* CoPt8 (I4/mmm): DFT-LDA DOS near EF (about ±0.2 eV) 1.463 states/eV per atom, spin polarisation near the Fermi level -33.64 %, max. atomic spin moment ms 1.968 μB
* Ca2Ta2O7 (C2/m, no. 12), Ta on the Ca site: r2SCAN with HSE06 band edges ZPL for capture of a valence-band hole (initial charge state +2) 3.85 eV, dFC (hole capture, initial charge state +2) 0.95 eV, average phonon energy for hole capture in charge state +2 86 meV, Huang–Rhys factor S (lower bound, hole capture, q = +2) 11.0, classical barrier ΔEb for non-radiative hole capture in the +2 charge state 2.23 eV, peak emission energy Eem for hole capture at charge +2 (if radiative) 2.91 eV
* Ni3Ga2Al (P6/mmm, no. 191): r²SCAN crystal density 6.87 g/cm³, signed distance to the hull of all other phases (positive above) 65 meV atom⁻¹, cohesive energy per atom 4.30 eV atom⁻¹, DOS(EF) 0.36 per eV per atom
* Y2PtSe (P63/mmc, no. 194), temperature: 300: r²SCAN Γ_4ph/Γ_total of heat-carrying phonons (r2SCAN, 300 K) 5.05 %, mean free path above which phonons carry half of the heat at room temperature (Boltzmann transport, r²SCAN) 26.0 nm
* WCoIr2 (Amm2, no. 38): r²SCAN closest Co–Ir contact distance 2.62 Å, closest W–Ir contact distance 2.63 Å, nearest-neighbour Ir–Ir distance 2.66 Å
* RbCl(110) deposited on hexagonal CdS(11-20): r2SCAN+rVV10 interfacial work of separation 0.323 J m⁻², shortest film–substrate distance 2.58 Å, interface dipole -1.48 eV
* beta-Sn2P2O7 (P-1), holes: HSE06 + SOC (remark: The holes are so heavy that they may hop rather than move in bands, which the calculation assumes) Seebeck coefficient at room temperature and a carrier concentration of 1e+18 cm⁻³ 675 μV K⁻¹, Seebeck coefficient at room temperature and a carrier concentration of 1e+19 cm⁻³ 477 μV K⁻¹, Seebeck coefficient at room temperature and a carrier concentration of 1e+20 cm⁻³ 278 μV K⁻¹, Seebeck coefficient at room temperature and a carrier concentration of 1e+21 cm⁻³ 72 μV K⁻¹
* CuSO4 (P-42c, no. 112): r²SCAN atomic volume 12.8 Å³ per atom; vs expt.: CuSO4 (Pnma): volume 11.30 Å³/atom (diffraction)
* Tl2NpBr6 (P-31m, no. 162): r2SCAN+rVV10 local magnetic moment on Np 2.98 μB
* TaNb14Ge (P4/mmm, no. 123): r²SCAN (remark: metallic, and in good metals electrons carry most of the heat) bulk/shear modulus ratio 4.88, longitudinal speed of sound 4.96 km/s, vt 1.99 km/s, average sound velocity 2.25 km/s, θD 257 K, κL,min 0.73 W/(m·K)
* TlSe-type TlS (110) surface, top layer half a plane of Tl, then S, from the bulk band edges: HSE surface ionization energy 4.66 eV
* Na2ZnGe2S6 (Cc): r2SCAN+rVV10 lattice parameter a 7.207 Å, cell parameter along the b axis 12.308 Å, c 11.419 Å, beta 99.85 deg